Computed values

With G0W0 from r2SCAN (with r2SCAN's spin-orbit coupling added), we obtain for Tl3NbS4 (I-43m) a computed least direct gap by G0W0 with spin-orbit coupling of 3.21 eV and a computed excess of the least direct gap over the band gap by G0W0 with spin-orbit coupling of 0.25 eV.

Calculations on V2Nb2O7F5 (Cm, #8) with r2SCAN+rVV10 (remark: the magnetic order is undecided) yield a largest atomic moment of 0.74 μB, a magnetisation of 0.04 T and a lead of parallel spins over the best other order of 0.0 meV per magnetic atom.

Calculations on InBaSe2Cl (Pmc21, #26) with r2SCAN+rVV10 yield a density of 4.95 g/cm³, an energy above competing phases of 39 meV/atom and a cohesive energy of 4.06 eV/atom.

With DFT (PBEsol), we obtain for BiLi6Sb (Pmmn, #59) (2 + 2 superlattice) a hole mass (harmonic mean over directions) of 0.255 m_e, a shear modulus (Hill average) of 25.03 GPa, a Young's modulus (Hill average) of 59.63 GPa, a Poisson's ratio (Hill average) of 0.191, a longitudinal speed of sound in a polycrystal of 3.896 km/s and a transverse speed of sound in a polycrystal of 2.407 km/s.

In the lab, unstrained Ti (P63/mmc) shows a plasma energy of 2.52 eV (Drude fit by eye to infrared optical constants). With r2SCAN meta-GGA, we obtain for face-centered cubic Ti (+1.6% biaxial strain in the (111) plane) a density of states within about 0.2 eV of the Fermi level of 1.592 states/eV per atom, a mean Fermi velocity of 3.388 10⁵ m/s, a Drude plasma energy (mean over directions) of 5.475 eV, a Drude plasma energy (in the basal plane) of 5.506 eV, a Drude plasma energy (along c) of 5.411 eV and a resistivity times mean free path, ρλ (mean over directions) of 6.164 10⁻¹⁶ Ω m².

Calculations on AlIn2As3 (P3m1, #156) with DFT (PBEsol) yield a volume of 26.4 Å³ per atom.

With r2SCAN meta-GGA, we obtain for testibiopalladite (PdSbTe) a phonon-limited resistivity at 300 K of 29.2 μΩ cm.

Calculations on Hg2AgSbF6 (P-31m, #162) with r2SCAN+rVV10 yield a magnetic moment of 0.00 μB per atom.

With PW91, we obtain for the (110) surface of Ni2GeSi (Pmm2) (9.1 Å film) a work function of 4.69 eV.

Calculations on Si2CGe (R3m, #160) (-3% uniaxial strain along [0001]) with DFT (PBE) yield a mean transverse strain of 1.508 %.

With PET-OMAD-S (machine-learned potential), we obtain for LaKTe2 (R-3m, #166) a bulk modulus of 25 GPa.

With DFT (PBE), we obtain for MnOsAs (P-62m) a density of 11.85 g/cm³, an energy above competing phases of 276 meV/atom, a cohesive energy of 4.98 eV/atom and a states at Fermi level of 0.51 per eV per atom.